B4P2AsSb [R3m] was studied in r2SCAN meta-GGA, where its volume equals 14 A^3/atom.
ZnAl$_{2}$SiN$_{4}$ [Pmn2$_{1}$, No. 31] was studied in HSE06 hybrid DFT, where its volume equals 10 A^3/atom.
CsOsF$_{6}$ [R$\bar{3}$, No. 148] (uniaxially strained by -1.5% along [1$\bar{1}$00]) was studied in r2SCAN meta-GGA (remark: doubtful: two programs disagree under PBEsol), where its volume equals 18 A^3/atom.
La$_{4}$O$_{2}$Te$_{3}$S [Cm, No. 8] was studied in r2SCAN meta-GGA, where its volume equals 27 A^3/atom.
Cs$_{8}$Mg$_{32}$Sb$_{3}$As$_{21}$ [P4/mmm, No. 123] was studied in r2SCAN meta-GGA, where its volume equals 28 A^3/atom.
Within r2SCAN meta-GGA, Hf2FePt9 [P4/mmm] is found to have a volume of 16 A^3/atom.
Within HSE06 hybrid DFT, FeCo$_{2}$Pb [Fm$\bar{3}$m, No. 225] is found to have a volume of 14 A^3/atom.
Within DFT (PBEsol), V4CrFe [P4/mmm] (-1% biaxial strain in the (001) plane) is found to have a volume of 12 A^3/atom.
Within r2SCAN meta-GGA, Tm$_{4}$Si$_{2}$O$_{7}$S$_{3}$ [I4$_{1}$/amd, No. 141] is found to have a volume of 14 A^3/atom. As measured, Tm4Si2O7S3 (I41/amd) has a volume of 14.05 Å³/atom (diffraction).
Within r2SCAN+rVV10, La$_{10}$Ga$_{5}$Br$_{4}$ [I4/mcm, No. 140] is found to have a volume of 29 A^3/atom. As measured, it has a volume of 28.77 Å³/atom (diffraction).
Within HSE06 hybrid DFT, LaMoN3 [R3c] is found to have a volume of 13 A^3/atom.
Within r2SCAN+rVV10, Mn$_{2}$GeTaSe$_{6}$ [P$\bar{1}$, No. 2] is found to have a volume of 23 A^3/atom.
V$_{12}$Ge$_{3}$P [Pmmm, No. 47] was studied in r2SCAN meta-GGA, where its volume equals 13 A^3/atom.
AgGa$_{2}$Ge [P4/mmm, No. 123] was studied in WC, where its volume equals 18 A^3/atom.
Within LAK, Au2CuAl [P4/mmm] is found to have a volume of 16 A^3/atom.
LiSrBi [Pnma, No. 62] was studied in r2SCAN meta-GGA, where its volume equals 29 A^3/atom.
HfSSe [Pnma, No. 62] was studied in DFT-LDA, where its volume equals 20 A^3/atom.
SbSeCl [C2/m, No. 12] (under biaxial strain of +3% in the (100) plane) was studied in DFT-LDA, where its volume equals 26 A^3/atom.
YNiGe2 [Cmcm] was studied in DFT (PBEsol), where its volume equals 17 A^3/atom.
Within r2SCAN meta-GGA, ScFe$_{2}$Ga$_{2}$C [P4/mmm, No. 123] is found to have a volume of 13 A^3/atom.
Tm$_{2}$Mn$_{12}$P$_{7}$ [P$\bar{6}$, No. 174] was studied in r2SCAN meta-GGA, where its volume equals 14 A^3/atom.
CsMnThS$_{3}$ [Cmcm, No. 63] was studied in r2SCAN+rVV10, where its volume equals 28 A^3/atom.
KAuS$_{2}$ [Cmcm, No. 63] was studied in DFT (PBEsol), where its volume equals 31 A^3/atom.
Within SevenNet-l3i5+D3(BJ) (machine-learned potential), CdGa$_{2}$SiO$_{6}$ [P$\bar{3}$m1, No. 164] is found to have a volume of 12 A^3/atom.